At the DFT (PBEsol) level, half-Heusler TiFeTe shows a V/N of 16.3 Å^3/atom.

According to r2SCAN+rVV10, Cs₂Te [Pnma] has a V/N of 48.6 Å^3/atom.

According to r2SCAN meta-GGA, pyroxene-type BiGaO₃ has a V/N of 13.9 Å^3/atom.

According to MACE-MPA-0 (machine-learned potential), KBa₂BiO₅ [Immm] (biaxial ε_∥ = -2%, (010) plane) has a V/N of 19.4 Å^3/atom.

According to r2SCAN meta-GGA, PtAl₄Ge₅ [P-4m2] has a V/N of 20.4 Å^3/atom.

At the r2SCAN meta-GGA level, TiTaNi₆ [P-6m2] shows a V/N of 11.7 Å^3/atom.

According to r2SCAN meta-GGA, CoPd5Cu2 [I4/mmm] has a V/N of 13.8 Å^3/atom.

At the HSEsol level, corundum-type Ti₂O₃ shows a V/N of 10.2 Å^3/atom. Experimentally, Ti2O3 (R-3c) has a volume of 10.53 Å³/atom (diffraction).

According to r2SCAN meta-GGA, Sc₂Ta₃C₄ [C2/m] has a V/N of 12.8 Å^3/atom.

According to r2SCAN meta-GGA, Sc₉Sn₃C₂ [P-3m1] has a V/N of 19.9 Å^3/atom.

At the r2SCAN meta-GGA level, MgAl₂SiP₄ [Pc] shows a V/N of 20.8 Å^3/atom.

At the r2SCAN+D4 level, MoP [P-6m2] shows a V/N of 14.3 Å^3/atom. In the lab, MoP (P-6m2) shows a volume of 14.35 Å³/atom (diffraction).

According to r2SCAN meta-GGA, LuCuO2 [R-3m] has a V/N of 14.5 Å^3/atom.

At the r2SCAN meta-GGA level, CuNb2O6 [P-1] shows a V/N of 12.4 Å^3/atom. In the lab, CuNb2O6 (Pbcn) shows a volume of 11.26 Å³/atom (diffraction).

According to r2SCAN meta-GGA, La₂C₂O [C2/c] has a V/N of 19.1 Å^3/atom.

At the r2SCAN meta-GGA level, ordered inverse spinel Zn₂SnO₄ [P4₁22] shows a V/N of 11.6 Å^3/atom.

According to r2SCAN meta-GGA, MnNiRhSn [I-4m2] has a V/N of 14.6 Å^3/atom.

At the r2SCAN+rVV10 level, Co8Ni [I4/mmm] shows a V/N of 10.7 Å^3/atom.

According to DFT-LDA, ordered Ge₀.₅Si₀.₅C [R3m] has a V/N of 11.4 Å^3/atom.

According to SevenNet-0 (machine-learned potential), SnTiO₃ [I4/m] has a V/N of 15.0 Å^3/atom.

At the r2SCAN+U level, Rb₃Co₂F₉ [C2] shows a V/N of 15.7 Å^3/atom.

At the DFT-LDA level, Hf₂Si [I4/mcm] shows a V/N of 17.7 Å^3/atom.

According to r2SCAN meta-GGA, U₂Ir₃Si₅ [Ibam] has a V/N of 16.8 Å^3/atom.

According to r2SCAN+U, SrCo3(CO3)4 [R3] has a V/N of 10.6 Å^3/atom.

According to rVV10, L12 ScAl₃ [Pm-3m] has a V/N of 17.2 Å^3/atom.

According to DFT (PBEsol), Cd3Mg2SeTe4 [I-4m2] (at 1 GPa) has a V/N of 31.5 Å^3/atom.

At the PET-OMAD-S (machine-learned potential) level, YScAlN₃ [P3m1] (uniaxially strained by +0.8% along [1-100]) shows a V/N of 11.3 Å^3/atom.

At the MACE-MPA-0 (machine-learned potential) level, ordered Hf₀.₇₅Zr₀.₂₅Se₂ [Pmmm] (remark: doubtful: it relaxed to a cell whose proportions differ from the given one's by over 8%) shows a V/N of 23.1 Å^3/atom.

According to r2SCAN meta-GGA, Sc₄MgAgAl₂ [R-3m] has a V/N of 20.4 Å^3/atom.

According to DFT (PBEsol), Na₂InSbI₆ [R3] has a V/N of 39.7 Å^3/atom.

At the CHGNet 0.3.0 (machine-learned potential) level, AlB₃P₄ [Cm] (biaxial ε_∥ = -0.8%, (010) plane) shows a V/N of 13.6 Å^3/atom.

At the DFT-LDA level, CsCuC₂ [P4/mmm] shows a V/N of 25.7 Å^3/atom.